First-principles data

| compound | lab value | theory | static refractive index n(0) | electronic dielectric constant | index of refraction at 589 nm | optical birefringence (λ → ∞) | birefringence at 589 nm | νd |
|---|---|---|---|---|---|---|---|---|
| olivine-type lithium nickel phosphate | refractive index 1.709 (single crystal, at 632.8 nm, middle principal value, Brewster angle) | r2SCAN+U shifted to the HSE06 gap | 1.71 | 2.93 | 1.73 | 0.022 | 0.022 | 60 |